First-principles data

* monoclinic Y₈Th₃Co₆Cd₂ (Cm, no. 8): DFT (r2SCAN) mass density 7.21 g/cm³, formation energy with respect to competing phases 98 meV per atom, cohesive energy Ec 4.36 eV per atom, density of states at the Fermi level 0.64 per eV per atom
* β-platinum dioxide: r²SCAN, from the elastic constants longitudinal sound velocity vl (polycrystalline average) 5.61 km/s, shear-wave speed in the polycrystal 2.91 km/s, Debye characteristic temperature from elastic data 429 K
* open-framework silicon (Si24), under biaxial strain of +1.5% in the (100) plane: HSE06@PBE calculated lowest direct bandgap 1.217 eV; vs expt.: unstrained Si (Cmcm): smallest direct gap = 1.39 eV (powder, optical absorption edge)
* hexagonal BaHfSe₃ (P6₃/mmc, no. 194): HSE06+D3 mass density 6.81 g/cm³
* cubic platinum (Fm3̄m, no. 225), ε_[110] = +3%, uniaxial: DFT (r2SCAN) average volume per atom 15.4 A^3/atom; vs expt.: unstrained Pt (Fm-3m): volume = 15.09 Å³/atom (diffraction)
* trigonal BaGaGeH (P3m1, no. 156), start: r²SCAN: G0W0 from r²SCAN min. Eg^dir (G0W0, r2SCAN start) 0.94 eV, minimum direct gap minus fundamental gap from G0W0 on top of r2SCAN 0.00 eV
* tetragonal NaMgP (P4/nmm, no. 129): DFT (PBE) mass density 2.00 g/cm³, formation energy with respect to competing phases -95 meV per atom, cohesive energy Ec 2.66 eV per atom
* cubic NiAsP (P2₁3, no. 198): DFT (r2SCAN) ΔEf -0.33 eV per atom
* tetragonal Tl₃Cl₅ (P4̄2m, no. 111): r²SCAN+rVV10 mass density 4.44 g/cm³, formation energy with respect to competing phases 145 meV per atom, cohesive energy Ec 2.67 eV per atom
* monoclinic Y₂CrO₆ (C2/c, no. 15), temperature: 300: DFT (r2SCAN) κL along the highest-κ direction at 300 K (r2SCAN, BTE) 1.97 W m-1 K-1, κ_lat along the lowest-conductivity axis (T = 300 K, r²SCAN) 1.36 W m-1 K-1, κph anisotropy (most conductive over least conductive direction) at T = 300 K in r2SCAN 1.4, average lattice thermal conductivity κL at 300 K without isotope scattering (Boltzmann transport equation, r2SCAN) 1.75 W m-1 K-1, mean fractional phonon linewidth ⟨Γ/ω⟩ at T = 300 K from r²SCAN 5.4 %, relative coherence contribution to the lattice thermal conductivity at 300 K (BTE, r2SCAN) 31 %
* hexagonal niobium diboride, under biaxial strain of +1% in the (112̄0) plane: DFT (PBE) average volume per atom 9.5 A^3/atom
* antifluorite lithium oxide: DFT (PBEsol) mass density 2.058 g/cm³, ⟨dNN⟩ 1.986 Å, cell length a 4.585 Å, average distance from the O site to its 8 nearest neighbors 1.986 Å; vs expt.: density = 2.02 g/cm³ (cubic, 298 K), a = 4.61 Å (fluorite)
* CaTc2Si2 (I4/mmm): DFT (r2SCAN) ΔEf -0.49 eV per atom
* Li3PS4 (Pna21): DFT (r2SCAN) mass density 1.84 g/cm³, formation energy with respect to competing phases 6 meV per atom, cohesive energy Ec 3.57 eV per atom
* tetragonal LaAcNi₂O₅ (P4/mmm, no. 123): r²SCAN+U+rVV10 ΔEf -2.57 eV per atom
* cubic AuSbAs (P2₁3, no. 198): r²SCAN+rVV10 mass density 9.69 g/cm³, formation energy with respect to competing phases 15 meV per atom, cohesive energy Ec 3.25 eV per atom, density of states at the Fermi level 0.44 per eV per atom
* rhombohedral ReOs₉ (R3m, no. 160): DFT (r2SCAN) shear modulus 274 GPa, E 677 GPa
* TaPF (P3m1), -1% uniaxial strain along [1-100]: PBE+D3(BJ) DOS within ~0.2 eV of EF 0.629 states/eV per atom, avg. Fermi velocity vF 3.819 10⁵ m/s, E(ε) − E(0) 0.756 meV per atom, uniaxial normal stress (compression negative) -1.428 GPa
* cubic RuVSe (F4̄3m, no. 216), double counting: fixed, kelvin: 600: PBEsol+DMFT at 600 K with a fixed double counting share of the density of states projected onto magnetic ions at the poorer gap edge in dynamical mean-field theory (0 if there is no gap or a wide band sets it) 0.0 %
* cubic LiAg₇ (Fm3̄m, no. 225): GFN1-xTB (tight binding) (remark: without LO-TO splitting) highest optical phonon frequency at Γ 210 cm⁻¹
* rock-salt cadmium telluride (Fm3̄m, no. 225): DFT (PBEsol) K0 56 GPa; vs expt.: bulk modulus = 68.7 GPa (6-coordinate, high-pressure phase)
* rhombohedral SrGe₂Br₆ (R3, no. 146): vdW-DF-cx average volume per atom 32.7 A^3/atom
* wurtzite zinc sulfide (P6₃mc, no. 186): hybrid DFT (HSE06) calculated energy gap 3.56 eV; vs expt.: band gap = 3.91 eV (2H, 2 K, gap at Gamma)
* tetragonal Mn₂CuGa (P4/nmm, no. 129), compare: mixture: PBE against the same mixture ΔE_PBE vs. competing-phase mixture -23 meV per atom